Computed values

Task: estimate the MACE-MPA-0 (machine-learned potential) result for FeCoNi₆ (space group Pmm2).
Answer: lowest optical phonon frequency at Γ (imaginary shown as negative) 138.8 cm-1

Task: estimate the r2SCAN with HSE06 band edges result for Ho on Sc's site in rock-salt ScN (space group Fm-3m) (in the growth that favours it most).
Answer: formation energy (E_F = E_g/2) 0.53 eV

Task: estimate the PET-OMAD-S (machine-learned potential) result for CaMg₂Sb₂ (space group P3̄m1) (under an applied pressure of 6 GPa) (remark: without LO-TO splitting).
Answer: highest Γ-point phonon frequency 278 cm-1

Task: estimate the r2SCAN and r2SCAN+rVV10 result for Al₂GeTe₄ (space group I4̄).
Answer: highest linear electro-optical (Pockels) coefficient 2.23 pm/V, (n³r)_max 60.7 pm/V and highest n³r normalized by the relative permittivity in the field direction 4.65 pm/V

Q: What does DFT-r2SCAN give for Rb₂SiF₆ (space group Fm3̄m)?
A: The cell volume per atom is 16.5 Å3/atom.

Task: estimate the r2SCAN+rVV10 result for C₂₂H₂₆N₄O₄ (space group P1̄).
Answer: shear modulus G 7.3 GPa, Young's modulus 18.9 GPa, Poisson's coefficient ν 0.29, crystal density 1.40 g/cm³, inverse volume compressibility 9.6 GPa and elastic anisotropy index Aᵁ 7.5

Q: What does DFT-r2SCAN give for a (116) slab of K₂MgMn₂P₂F₂ (space group I4/mmm) (remark: perhaps lowered by a distortion)?
A: The surface energy per unit area is 0.68 J m-2.

Task: estimate the DFT-r2SCAN result for CaIr2O6 (space group P-31m).
Answer: one-dimensional r.m.s. amplitude of vibration of calcium atoms at 298 K 0.086 Å, one-dimensional r.m.s. amplitude of vibration of iridium atoms at 298 K 0.069 Å and one-dimensional r.m.s. amplitude of vibration of oxygen atoms at 298 K 0.089 Å

Task: estimate the r2SCAN+rVV10 result for K₂OsO₂Br₄ (space group I4/mmm).
Answer: EFG V_zz (K) -0.21 ×10²¹ V/m², asymmetry parameter of the electric field gradient at K 0.00, magnitude of e²qQ/h at the K site 0.306 MHz, highest K NQR frequency 0.153 MHz, EFG V_zz (O) -9.47 ×10²¹ V/m² and asymmetry parameter of the electric field gradient at O 0.00

Q: What does DFT-r2SCAN give for V₄Mo₃Pd (space group P4/mmm)?
A: The cell volume per atom is 14.2 Å3/atom.

Task: estimate the r2SCANh result for Cd₂Sn₂GeTe₃Se₂ (space group R3m).
Answer: magnetization M 0.00 μB per atom

Task: estimate the r2SCAN with HSE06 band edges result for Mn on Y's site in Y3ONS2 (space group C2/m) (site 4i at 0.39 0 0.06, in the growth that favours it most).
Answer: E_form at the VBM (q = +3) 0.39 eV, E_form at the VBM (q = +2) 0.38 eV, E_form at the VBM (q = 0) 2.26 eV and E_form at the VBM (q = -1) 4.05 eV

Task: estimate the r2SCAN+rVV10 result for a film of FeNi₃(111) on Mg₂Sn(111).
Answer: d_min (film–substrate) 2.54 Å and interface dipole barrier 2.25 eV

Task: estimate the DFT-r2SCAN result for ZrTiRh₂Bi₂ (space group Pm).
Answer: mean Zr Bader volume 15.3 Å3, mean Ti Bader volume 12.0 Å3, mean Rh Bader volume 22.5 Å3 and mean Bi Bader volume 27.0 Å3

Task: estimate the DFT-HSE06 result for the Mg 2p3/2 core level of byströmite (MgSb₂O₆).
Answer: core-level binding energy referenced to the VBM 46.66 eV

Q: What does DFT-r2SCAN give for VWMo₂ (space group Fm3̄m)?
A: The unscreened intraband plasma energy is 7.45 eV, the lowest plasmon energy is 10.86 eV, the plasmonic quality factor −ε_1/ε_2 at 633 nm is 0.04, the fraction of incident sunlight absorbed by an opaque specimen is 35 %, the light transmittance τ_v of a 10 nm layer is 17 % and the mean interband ε″ (800–2500 nm) is 32.

Q: What does r2SCAN+rVV10 give for a film of Ti₂AlN(0001) on monoclinic HfZrO₄(102) [ferroelectric hafnia (210)] (remark: this method failed a lab check: work of separation)?
A: The work of separation is 2.25 J m-2.

Task: estimate the r2SCAN with HSE06 band edges result for an antimony monovacancy in AuSbO₃ (space group C2/m) (at the chemical potentials of the host's decomposition phases) (remark: further charges may be stable; The perfect crystal gains by a distortion that a defect or a carrier set off in another calculation, so it is probably unstable at 0 K, and these numbers are for the undistorted form).
Answer: E_form at the VBM (q = -1) 5.32 eV, E_form at the VBM (q = -2) 5.72 eV and E_form at the VBM (q = -3) 6.93 eV

Task: estimate the r2SCAN+U result for Ni2CrO2(BO3) (space group Pbam).
Answer: heat of formation -2.01 eV/atom

Q: What does HSE06 + SOC give for BaSrSn (space group Pnma)?
A: The Seebeck coefficient S_a of the undoped material at room temperature is 164 μV K⁻¹, the Seebeck coefficient S_a of the undoped material at 600 K is 85 μV K⁻¹, the Seebeck coefficient S_a of the undoped material at 900 K is 37 μV K⁻¹, the undoped b-axis Seebeck coefficient at room temperature is -253 μV K⁻¹, the undoped b-axis Seebeck coefficient at 600 K is -220 μV K⁻¹ and the undoped b-axis Seebeck coefficient at 900 K is -188 μV K⁻¹.

Q: What does DFT-r2SCAN give for ZnGaAlS4 (space group I-4) (at 600 K)?
A: The 3rd-order/2nd-order force ratio in percent for thermal displacements with classical statistics is 25, the four-phonon scattering as a percentage of all scattering of heat-carrying phonons is 13 and the coherence contribution to lattice thermal conductivity in percent is 2.

Q: What does r2SCAN+rVV10 give for AgHg₂AlTe₄ (space group Pc) (temperature: 300)?
A: The c-axis lattice thermal conductivity at room temperature from the Boltzmann transport equation with r2SCAN is 0.41 W m-1 K-1.

Task: estimate the DFT-r2SCAN result for LaPO (space group Cmcm).
Answer: EFG V_zz (La) 6.88 ×10²¹ V/m², asymmetry parameter of the electric field gradient at La 0.33, magnitude of e²qQ/h at the La site 34.3 MHz, highest La NQR frequency 7.26 MHz, EFG V_zz (P) 9.71 ×10²¹ V/m² and asymmetry parameter of the electric field gradient at P 0.23

Q: What does r2SCAN with HSE06 band edges give for yttrium-site zirconium in RbYO₂ (space group R3̄m) (remark: further charges may be stable)?
A: The ZPL energy for hole capture by the 0 charge state is 4.60 eV, the d_FC (hole capture, initial charge state 0) is 0.97 eV, the average vibrational quantum for hole capture by a center of charge 0 is 59 meV, the lower bound on the Huang–Rhys factor S for hole capture in charge state 0 is 16.3, the crossing-point barrier for nonradiative multiphonon hole capture by the center in charge state 0 is 3.41 eV and the emission peak energy for radiative hole capture in charge state 0 is 3.63 eV.

Q: What does DFT-r2SCAN give for KBe₄Sb₃ (space group P4/mmm)?
A: The heat of formation is 0.00 eV/atom.

Task: estimate the DFT-r2SCAN result for YZrMn₁₇ (space group P1).
Answer: largest on-site spin moment (sphere-integrated) 3.77 μB

As measured, Ba2CoGe2O7 (P-421m) has an ordered moment of 2.81 μB (for Co, extrapolated to 0 K, by neutron diffraction, on a single crystal).
Q: What does DFT-HSE06 give for åkermanite-type Ba₂CoGe₂O₇?
A: The largest sphere-integrated Co moment magnitude is 2.53 μB.

Task: estimate the r2SCAN shifted to the HSE06 gap result for Li₂BaNb₂O₇ (space group C2/m).
Answer: E_onset (direct absorption, α = 1/μm) 4.38 eV, calculated offset of the absorption onset above the band gap 1.11 eV, E_onset (direct absorption, α = 10/μm) 4.52 eV, 589 nm absorption coefficient due to k-conserving transitions 0.00 per μm and η_max of an ideal 0.5 μm thick solar cell (direct transitions only) 0.1 %

In the lab, TlInSe2 (I4/mcm) shows a C33 of 83.54 GPa (single crystal, ultrasonic pulse-echo overlap), a C44 of 11.88 GPa (single crystal, ultrasonic pulse-echo overlap) and a C66 of 11.24 GPa (single crystal, ultrasonic pulse-echo overlap).
Q: What does HSE06+D3 give for tetragonal TlInSe₂?
A: The elastic modulus C33 is 89.9 GPa, the elastic modulus C44 is 16.4 GPa and the elastic modulus C66 is 15.3 GPa.

Task: estimate the r2SCAN+rVV10 result for C24H40FeN2O4 (space group P-1).
Answer: carbon 2p occupation number per atom 2.9, carbon 2p band centre (filled states only, valence band top at zero) -5.44 eV, oxygen 2p occupation number per atom 4.7 and oxygen 2p band centre (filled states only, valence band top at zero) -3.73 eV

Task: estimate the r2SCAN+rVV10 result for Pb4SeS3 (space group R-3m).
Answer: E(VB) − E(VB−1) 0.84 eV

Task: estimate the r2SCAN+rVV10 result for BaTeF (space group C2/m).
Answer: one-dimensional r.m.s. amplitude of vibration of barium atoms at 0 K 0.040 Å, one-dimensional r.m.s. amplitude of vibration of tellurium atoms at 0 K 0.043 Å and one-dimensional r.m.s. amplitude of vibration of fluorine atoms at 0 K 0.069 Å